Compound & Symmetry & System & Theory & Remark & Static permittivity & observed \\
\hline
SnNbF6 & C2/m & - & r2SCAN and HSE06 & has imaginary modes & 24.4 & - \\
SbNO & Cc & - & DFT (PBEsol) & - & 8.1 & - \\
monoclinic bismuth gallium oxide BiGaO$_3$ & #8 & - & DFT (PBEsol) & - & 51.9 & - \\
KI & Pm-3m & - & r2SCAN and r2SCAN+rVV10 & - & 7.5 & KI (Fm-3m): static permittivity 5.1 \\
orthorhombic zinc palladium platinum oxide ZnPdPt$_2$O$_6$ & #65 & - & r2SCAN meta-GGA & - & 13.6 & - \\
monoclinic sodium yttrium osmium oxide NaY$_2$OsO$_6$ & #14 & - & PBEsol+U & - & 20.5 & - \\
rhombohedral lithium scandium sulfide LiScS$_2$ & #166 & - & r2SCAN meta-GGA & - & 19.1 & - \\
monoclinic CaFMgO$_4$P & #15 & - & r2SCAN meta-GGA & - & 13.3 & - \\
rhombohedral BCl$_2$O$_3$RbZn$_2$ & #155 & - & r2SCAN meta-GGA & - & 4.7 & - \\
tetragonal scandium hafnium tungsten oxide ScHfWO$_6$ & #102 & - & r2SCAN+U and HSE06 & - & 34.6 & - \\
HfS2 & R-3m & - & r2SCAN and r2SCAN+rVV10 & - & 25.2 & HfS2 (P-3m1): static permittivity 23.1 (in the basal plane, infrared reflectivity) \\
rhombohedral AcKSeTe & #160 & - & r2SCAN meta-GGA & - & 11.1 & - \\
rhombohedral B$_6$CdO$_{18}$SnSr$_6$ & #148 & - & r2SCAN meta-GGA & - & 10.8 & - \\
monoclinic BaIn$_2$O$_{14}$P$_4$ & #15 & - & r2SCAN meta-GGA & - & 9.8 & - \\
tetragonal strontium hydride iodide & #129 & - & r2SCAN and r2SCAN+rVV10 & - & 8.1 & - \\
monoclinic magnesium zinc mercury oxide MgZnHgO$_3$ & #10 & - & DFT (PBEsol) & doubtful & 15.3 & - \\
orthorhombic lanthanum indate & - & - & r2SCAN meta-GGA & - & 24.6 & static permittivity 23.7 (orthorhombic perovskite, single crystal) \\
orthorhombic barium palladium sulfide BaPdS$_2$ & #63 & - & r2SCAN and r2SCAN+rVV10 & - & 20.3 & - \\
monoclinic barium indium oxide BaIn$_2$O$_4$ & #11 & - & r2SCAN meta-GGA & - & 12.5 & - \\
tetragonal lithium calcium silicate & #121 & - & r2SCAN meta-GGA & - & 9.1 & - \\
triclinic AsCuO$_4$Pb & #2 & ε$_{biax}$ = +1.5% in the (001) plane & r2SCAN meta-GGA & - & 13.6 & - \\
RbBaSb & P4/nmm & - & DFT (PBEsol) & doubtful & 9.8 & - \\
reidite-type hafnium orthosilicate & - & - & r2SCAN meta-GGA & - & 14.0 & HfSiO4 (amorphous): static permittivity 15 \\
triclinic calcium manganese pyrophosphate & #2 & - & r2SCAN+U and HSE06 & - & 8.6 & - \\
chalcopyrite magnesium silicon arsenide & - & shear strain of +3.6% between the [001] and [100] directions & r2SCAN meta-GGA & - & 10.9 & - \\
bixbyite indium sesquioxide & #206 & ε$_{biax}$ = +1.5% in the (111) plane & r2SCAN meta-GGA & - & 11.0 & - \\
monoclinic barium trimolybdate & #14 & - & r2SCAN meta-GGA & - & 22.0 & - \\
rhombohedral Bi$_2$STe$_2$ & #160 & - & r2SCAN and r2SCAN+rVV10 & - & 80.1 & - \\
behierite (tantalum borate) & - & - & HSE06 hybrid DFT & - & 13.5 & - \\
tetragonal aluminium phosphide & #136 & ε$_{biax}$ = -3% in the (100) plane & DFT (PBEsol) & - & 10.7 & unstrained AlP (zincblende, F-43m): static permittivity 9.9 \\
monoclinic potassium thorium copper sulfide K$_2$ThCu$_2$S$_4$ & #12 & - & r2SCAN meta-GGA & doubtful & 10.9 & - \\
monoclinic potassium tetracyanopalladate(II) & #14 & - & r2SCAN meta-GGA & - & 4.5 & - \\